Experimentally, Mg0.2Zn0.8O (wurtzite, P63mc) has a band gap of 3.58 eV (film, 300 K, UV-Vis transmittance and reflectance). At the HSE06 level, ordered Mg0.2Zn0.8O in Pna2_1 shows a calculated VBM–CBM gap of 3.03 eV. At the r2SCAN level, VFePdPt in I-4m2 shows a calculated VBM–CBM gap of 0.00 eV. At the r2SCAN level, Zr3Al2O in P4_132 shows a calculated VBM–CBM gap of 0.00 eV. When MgGeO3 (Pbca) is measured, the optical gap is 5.68 eV (polycrystal, 295 K, diffuse reflectance). At the GW (G0W0 from r2SCAN) level, ilmenite-type MgGeO3 shows a calculated VBM–CBM gap of 7.01 eV.